First-principles data

| compound | space group | theory | vibrationally corrected PBEsol equilibrium volume at room temperature [Å³/atom] | measured |
|---|---|---|---|---|
| Y₂Au | Pnma | PBEsol, at 300 K with vibrations | 25.67 | volume = 26.05 Å³/atom (293 K, diffraction) |
| Th₄Os₃ | I4̄3d | PBEsol, at 300 K with vibrations | 24.02 | - |
| cubic sodium tungsten bronze Na₃W₄O₁₂ | Im3̄ | PBEsol, at 300 K with vibrations | 12.10 | - |
| BaSi₆ | Cmcm | PBEsol, at 300 K with vibrations | 19.69 | volume = 19.84 Å³/atom (293 K, diffraction) |
| NaTmTl₂ | Fm3̄m | PBEsol, at 300 K with vibrations | 25.53 | - |
| ε-Ag3Sn | Pmmn | PBEsol, at 300 K with vibrations | 18.51 | volume = 18.49 Å³/atom (diffraction) |
| YRuSi | Pnma | PBEsol, at 300 K with vibrations | 17.60 | - |
| Dy2BiN | P4/nmm | PBEsol, at 300 K with vibrations | 22.81 | - |
| Nb₅Sb₂Te₂ | C2/m | PBEsol, at 300 K with vibrations | 21.18 | - |
| La₃MgBi₅ | P6₃/mcm | PBEsol, at 300 K with vibrations | 29.99 | - |